{"formula": "Eu3Ga5", "sg": "Cmcm", "xc": "r²SCAN", "energy above hull (E_hull) [meV per atom]": 0.0, "cohesive energy (E_coh) [eV atom⁻¹]": 3.21, "density of states at the Fermi energy [per eV per atom]": 0.54, "unrenormalized Sommerfeld coefficient γ_0 [mJ/(mol K²)]": 10.16, "density [g/cm^3]": 7.18}
{"formula": "manganous pyrophosphate (Mn2P2O7)", "sg": "P2_1/c", "xc": "r²SCAN+U", "S_vib at 50 K [J/(mol K)]": 13, "S_vib at 100 K [J/(mol K)]": 50, "S_vib at 200 K [J/(mol K)]": 126, "S_vib at 298 K [J/(mol K)]": 192, "S_vib at 600 K [J/(mol K)]": 341, "S_vib at 1000 K [J/(mol K)]": 470}
{"formula": "CoMo12Si3", "sg": "Pmmm", "xc": "r²SCAN", "energy above hull (E_hull) [meV per atom]": 25, "cohesive energy (E_coh) [eV atom⁻¹]": 5.61, "density of states at the Fermi energy [per eV per atom]": 0.52, "unrenormalized Sommerfeld coefficient γ_0 [mJ/(mol K²)]": 19.7, "density [g/cm^3]": 9.23}
{"formula": "AgBi6Ir", "sg": "C2/m", "xc": "r²SCAN+rVV10", "energy above hull (E_hull) [meV per atom]": 112, "cohesive energy (E_coh) [eV atom⁻¹]": 3.17, "density of states at the Fermi energy [per eV per atom]": 0.44, "unrenormalized Sommerfeld coefficient γ_0 [mJ/(mol K²)]": 8.24, "density [g/cm^3]": 10.65, "formation energy E_f calculated with spin–orbit coupling (SOC) [eV atom⁻¹]": 0.118}
{"formula": "melt-quenched amorphous Co0.62Fe0.14Ni0.07B0.17", "xc": "r²SCAN", "remark": "a learned potential made the glass", "S_vib at T = 300 K [k_B per atom]": 3.15, "zero-point energy per atom [meV per atom]": 45.8}
{"formula": "Al7Au2Sr3", "sg": "R-3m", "xc": "r²SCAN", "energy above hull (E_hull) [meV per atom]": 61, "cohesive energy (E_coh) [eV atom⁻¹]": 3.55, "density of states at the Fermi energy [per eV per atom]": 0.42, "unrenormalized Sommerfeld coefficient γ_0 [mJ/(mol K²)]": 11.9, "density [g/cm^3]": 5.39, "formation energy E_f calculated with spin–orbit coupling (SOC) [eV atom⁻¹]": -0.445}
{"formula": "K2GeF6", "sg": "P-3m1", "xc": "r²SCAN", "isochoric heat capacity C_V at T = 50 K [J/(mol K)]": 52.2, "isochoric heat capacity C_V at T = 100 K [J/(mol K)]": 104.4, "isochoric heat capacity C_V at T = 200 K [J/(mol K)]": 161.1, "isochoric heat capacity C_V at T = 298 K [J/(mol K)]": 188.1, "isochoric heat capacity C_V at T = 600 K [J/(mol K)]": 214.2, "isochoric heat capacity C_V at T = 1000 K [J/(mol K)]": 220.5}
{"formula": "cryolite-type potassium hexafluoroyttrate (K3YF6)", "sg": "P2_1/c", "xc": "r²SCAN", "S_vib at 50 K [J/(mol K)]": 44, "S_vib at 100 K [J/(mol K)]": 120, "S_vib at 200 K [J/(mol K)]": 244, "S_vib at 298 K [J/(mol K)]": 331, "S_vib at 600 K [J/(mol K)]": 497, "S_vib at 1000 K [J/(mol K)]": 622}
{"formula": "FePSe", "sg": "P2_1/c", "xc": "r²SCAN", "S_vib at 50 K [J/(mol K)]": 1.8, "S_vib at 100 K [J/(mol K)]": 11.7, "S_vib at 200 K [J/(mol K)]": 39.9, "S_vib at 298 K [J/(mol K)]": 63.9, "S_vib at 600 K [J/(mol K)]": 111.9, "S_vib at 1000 K [J/(mol K)]": 149.4}
{"formula": "Sr2PdBi3", "sg": "Pmm2", "xc": "r²SCAN+rVV10", "energy above hull (E_hull) [meV per atom]": 116, "cohesive energy (E_coh) [eV atom⁻¹]": 3.34, "density of states at the Fermi energy [per eV per atom]": 0.29, "unrenormalized Sommerfeld coefficient γ_0 [mJ/(mol K²)]": 4.14, "density [g/cm^3]": 7.74, "formation energy E_f calculated with spin–orbit coupling (SOC) [eV atom⁻¹]": -0.672}
{"formula": "Mg2Ni3Si", "sg": "R-3m", "xc": "PBEsol+DMFT", "electronic heat capacity coefficient [mJ/(mol K²)]": 6.600}
{"formula": "CaNi3Zn2", "sg": "Cmmm", "xc": "r²SCAN+rVV10, harmonic", "ω_upper/ω_lower of the lowest phonon gap (r2SCAN, 1 if none)": 1, "ZPVE (r²SCAN) [meV per atom]": 32.5, "vib. entropy (298 K, r2SCAN) [J/(mol K)]": 189.6}
{"formula": "Au2BiSr5", "sg": "I4/mcm", "xc": "r²SCAN", "energy above hull (E_hull) [meV per atom]": 23, "cohesive energy (E_coh) [eV atom⁻¹]": 3.04, "density of states at the Fermi energy [per eV per atom]": 0.46, "unrenormalized Sommerfeld coefficient γ_0 [mJ/(mol K²)]": 8.64, "density [g/cm^3]": 6.16, "formation energy E_f calculated with spin–orbit coupling (SOC) [eV atom⁻¹]": -0.774}
{"formula": "BaZr(BO3)2", "sg": "R-3c", "xc": "r²SCAN", "isochoric heat capacity C_V at T = 50 K [J/(mol K)]": 36, "isochoric heat capacity C_V at T = 100 K [J/(mol K)]": 79, "isochoric heat capacity C_V at T = 200 K [J/(mol K)]": 131, "isochoric heat capacity C_V at T = 298 K [J/(mol K)]": 163, "isochoric heat capacity C_V at T = 600 K [J/(mol K)]": 213, "isochoric heat capacity C_V at T = 1000 K [J/(mol K)]": 234}
{"formula": "MgSiO3", "sg": "R3c", "xc": "PBEsol", "lowest optical phonon frequency at Γ (imaginary shown as negative) [cm⁻¹]": 271.8, "average electronic part of the relative permittivity": 3.352, "orientation-averaged linear thermal expansion coefficient α_L(300 K) [×10⁻⁶ K⁻¹]": 5.622, "Grüneisen γ(300 K)": 1.213, "molar heat capacity at constant pressure and 300 K [J/(mol K)]": 81.95, "absolute entropy at 298.15 K [J/(mol K)]": 55.95, "experiment": "MgSiO3 (Pbca): electronic permittivity 2.69 (along b, 60 K, polarised infrared reflectance), Grüneisen parameter 1.05 (single crystal, 295 K); MgSiO3 (orthoenstatite, Pbca): heat capacity 82.2 J/(mol K) (298 K, from fit to calorimetric data, calorimetry); MgSiO3 (phase not stated): linear thermal expansion coefficient 10.8 10⁻⁶/K (298 to 1273 K), standard entropy 16.2 cal/(mol K) (298 K)"}
{"formula": "BNbW", "sg": "Cmcm", "xc": "PBEsol+DMFT", "electronic heat capacity coefficient [mJ/(mol K²)]": 2.484}